Calculated properties

Calculations on Cd31MnSe32 (space group P-1) with r2SCAN yield a mean atomic volume of 23.0 A^3/atom. With MACE-MPA-0 (machine-learned potential), we obtain for Ca2ZnO3 (space group P-3m1) a mean atomic volume of 12.7 A^3/atom. When HgWO4 (C2/c) is measured, the volume is 13.47 Å³/atom (295 K, diffraction). With r2SCAN+rVV10, we obtain for HgWO4 (space group Pbcn) a mean atomic volume of 13.8 A^3/atom. Measurements on LiNbO2 (P63/mmc) find a volume of 9.66 Å³/atom (diffraction). With r2SCAN+rVV10, we obtain for lithium niobite (LiNbO2) a mean atomic volume of 9.4 A^3/atom. Calculations on TlAgF3 (space group Pm-3m) with r2SCAN yield a mean atomic volume of 16.4 A^3/atom. As measured, CdS (F-43m) has a volume of 24.81 Å³/atom (diffraction). Calculations on zinc-blende CdS (space group F-43m) with SCAN yield a mean atomic volume of 25.1 A^3/atom. Calculations on Mg2CoN2 (space group Cmme) with r2SCAN+rVV10 yield a mean atomic volume of 11.2 A^3/atom. With r2SCAN, we obtain for Li2ZnGa (space group F-43m) a mean atomic volume of 14.2 A^3/atom. With r2SCAN, we obtain for Cs3AgPd2F9 (space group P-3m1) a mean atomic volume of 16.9 A^3/atom. Calculations on Ag2Br3Cl6 (space group C2/c) with r2SCAN+rVV10 yield a mean atomic volume of 26.5 A^3/atom. With r2SCAN+D4, we obtain for WSeS (space group P-3m1) a mean atomic volume of 19.5 A^3/atom. Calculations on LaYCoCu (space group Amm2) with r2SCAN yield a mean atomic volume of 22.6 A^3/atom. With r2SCAN, we obtain for Ba2PtGa3 (space group Pmm2) a mean atomic volume of 27.7 A^3/atom. With HSE12s, we obtain for ScRhFeCd (space group I-4m2) (remark: doubtful: it relaxed to a cell whose proportions differ from the given one's by over 8%) a mean atomic volume of 17.0 A^3/atom. With HISS, we obtain for Mg3STe2 (space group Imm2) a mean atomic volume of 29.4 A^3/atom. With r2SCAN, we obtain for Ba4PdIn3 (space group Pmm2) a mean atomic volume of 39.1 A^3/atom. With r2SCAN, we obtain for Cs3ZrF7 (space group Cm) a mean atomic volume of 22.0 A^3/atom. Calculations on NbVN2 (space group Imm2) (+1.2% uniaxial strain along [001]) with PBEsol yield a mean atomic volume of 9.6 A^3/atom. Calculations on V4FeW3 (space group Im-3m) with WC yield a mean atomic volume of 13.7 A^3/atom. When NiSn (P63/mmc) is measured, the volume is 18.18 Å³/atom (diffraction). With PBEsol, we obtain for NiSn (space group Pm-3m) a mean atomic volume of 15.7 A^3/atom. Calculations on Sr4Te3 (space group R-3m) with HSE06 yield a mean atomic volume of 41.2 A^3/atom. With r2SCAN, we obtain for Sr8Si11 (space group Imm2) a mean atomic volume of 25.8 A^3/atom. With r2SCAN, we obtain for RuSn (space group P213) a mean atomic volume of 17.1 A^3/atom. With PET-OMat-S (machine-learned potential), we obtain for V9Ti2Re (space group Cmmm) (+3% biaxial strain parallel to (010)) a mean atomic volume of 14.3 A^3/atom.